Calculated properties

* niobium iron antimonide half-Heusler: PET-OMAD, Reuss's bound at 300 K, on a structure that the potential relaxed and DFT didn't incompressibility 161 GPa
* ZrO2 [P42/nmc], +2% uniaxial strain along [001]: DFT-r2SCAN volume 11.5 Å3/atom [experiment: unstrained ZrO2 (P42/nmc): volume 11.13 Å³/atom (diffraction)]
* monoclinic SnGa₂BaSe₆ [C2/c, #15]: r²SCAN+rVV10 theoretical Eg (direct) 1.02 eV, theoretical band gap with SOC 0.93 eV [experiment: SnGa2BaSe6 (trigonal, R3): band gap 1.95 eV]
* orthorhombic C₆H₇O₂P [Pna2₁, #33]: r²SCAN+rVV10 pressure coefficient of the band gap dE_g/dP -137 meV/GPa, theoretical derivative of the band gap with respect to ln V 1.62 eV, theoretical logarithmic volume derivative of the minimum direct bandgap 1.86 eV, K 11.8 GPa
* trigonal Zn₂OCl₂ [P3̄m1, #164]: PBEsol+D3 E_form -1.17 eV/atom
* monoclinic K₂H₂S [C2/c, #15]: PBEsol+SOC elastic Debye temperature θD 268.9 K
* monoclinic Zr₄Y₂O₁₁ [Cm, #8]: DFT-r2SCAN ρ_calc 5.75 g/cm³, decomposition energy (negative if stable) -9 meV per atom, crystal binding energy relative to isolated atoms 7.47 eV/atom [experiment: Zr0.8Y0.4O2.2 (alloy, cubic, Fm-3m): density 5.75 g/cm³ (single crystal, 298 K)]
* tetragonal zinc tin nitride [P4̄m2, #115]: DFT-r2SCAN E_form -0.08 eV/atom
* orthorhombic BiIn₃Ti₁₂ [Pmmm, #47]: DFT-r2SCAN saturation magnetisation μ_0M_s 0.53 T, electron spin polarisation at εF 31 %
* Na2Li4AsSb [Pmm2]: DFT-PBEsol (remark: doubtful) ⟨ε∞⟩ 8.662, lattice thermal conductivity at 300 K, averaged over x, y and z 1.236 W/(m·K), Tr(κL)/3 at 300 K with zero isotopic mass variance 1.240 W/(m·K), static refractive index n(0) averaged over directions 2.943
* orthorhombic PdFe₃P₂ [Pmc2₁, #26]: DFT-r2SCAN Drude plasma energy ħΩ_p 1.17 eV, square root of the mean-square Fermi velocity 1.58 ×10⁵ m/s, bulk resistivity × electron mean free path 62.0 ×10⁻¹⁶ Ω m², minimum plasma energy ħω_p 1.13 eV, largest intraband plasma frequency 1.24 eV, product of bulk resistivity and mean free path (ρ0λ) along the optimal axis 57.8 ×10⁻¹⁶ Ω m²
* Al2SnO(BO3)2 [R32]: DFT-r2SCAN main component Vzz of the EFG tensor at Al -3.04 ×10²¹ V/m², ηQ(Al) 0.00, unsigned quadrupole coupling constant (QCC) of Al 10.8 MHz, highest pure quadrupole resonance frequency of aluminum 3.23 MHz, main component Vzz of the EFG tensor at Sn -4.93 ×10²¹ V/m², ηQ(Sn) 0.00
* tetragonal TlLi₂AsS₄ [I4̄2m, #121], (100) plane strained biaxially by +1.5%, remaining dimensions unchanged: DFT-PBEsol (remark: doubtful) harmonic average of the effective mass of holes over crystal directions 0.731 m_0
* molybdomenite (lead selenite): DFT-r2SCAN number of electrons in occupied 2p states per O atom 4.9, VBM-referenced center of mass of the occupied O 2p partial DOS -2.87 eV
* Sc3Bi2Te [Fddd]: r²SCAN+rVV10 shortest Sc–Bi distance 2.96 Å, shortest Sc–Te distance 2.98 Å
* orthorhombic NiNb₂Si₂ [Immm, #71]: HISS theoretical Eg 0.00 eV